Calculated properties

With HSE06, we obtain for TlAgZn2As2Se4S2 (I222) a computed band gap of 1.86 eV. Calculations on IrPt$_{3}$Rh$_{4}$ (R$\bar{3}$m, no. 166) (at p = 4.5 GPa) with HSE03 yield a computed band gap of 0.00 eV. Calculations on Cs$_{4}$Os$_{2}$OCl$_{10}$ (Pbca, no. 61) with HSE06 yield a computed band gap of 1.84 eV. As measured, Al0.2Ga0.8Sb (alloy, F-43m) has a band gap of 0.94 eV (300 K, cast ingot, p-type 8.6e17 to 2.8e18 cm-3, optical). Calculations on Ga$_{4}$AlSb$_{5}$ (R3m, no. 160) with HSE06 yield a computed band gap of 0.97 eV. Calculations on maleevite (BaSi$_{2}$B$_{2}$O$_{8}$) with HSE06 yield a computed band gap of 7.53 eV. As measured, unstrained SnCl2 (Pnma) has a band gap of 3.9 eV (300 K, diffuse reflectance). With LDA, we obtain for SnCl2 (C2/m) (+1.2% biaxial strain in the (100) plane) a computed band gap of 1.54 eV. With r²SCAN, we obtain for Cu$_{2}$AgGa$_{2}$ (Cmmm, no. 65) a computed band gap of 0.00 eV. Calculations on Mg2ZnO3 (I4/mmm) with GW (G0W0@r²SCAN) yield a computed band gap of 4.79 eV. With HSE06, we obtain for the (1 1 0) surface plane of TiMo$_{2}$Al (F$\bar{4}$3m, no. 216) (4.4 Å thin film) a computed band gap of 0.00 eV. Calculations on ZrTiGe$_{2}$O$_{8}$ (Immm, no. 71) with RS-DDH yield a computed band gap of 3.43 eV. With HSE06, we obtain for Na$_{3}$Cr$_{3}$TiO$_{8}$ (R$\bar{3}$m, no. 166) a computed band gap of 4.04 eV. Calculations on RaLa$_{2}$H$_{8}$ (Immm, no. 71) with r²SCAN yield a computed band gap of 2.01 eV.